Computed values

Crystal & Space group & System & experiment & Functional & Long-wave refractive index by DMFT \\
\hline
Fe2O12S3 & No. 148 & - & refractive index 1.775 (powder, at 589 nm) & PBEsol+DMFT at 600 K with no U on the anions, paramagnetic, at long wavelengths & 1.66 \\
MnNd2NiO6 & No. 14 & double counting: following, bands: r2scan, kelvin: 600, wavelength: 633 & - & r2SCAN+DMFT at 600 K with no U on the anions, paramagnetic, at long wavelengths & 2.32 \\